With HSE06 hybrid DFT, we obtain for 6H-SrIrO3 [C2/c] a theoretical energy gap of 0.20 eV. In the lab, SrIrO3 (Pnma) shows a band gap of 0 eV (a metal, no gap).

With HSE06 hybrid DFT, we obtain for the Al$_4$CON$_2$ (101) surface [I$\bar{4}$2m, No. 121] (terminated by half a plane of O over Al, from the bulk band edges) a surface ionisation energy of 5.84 eV.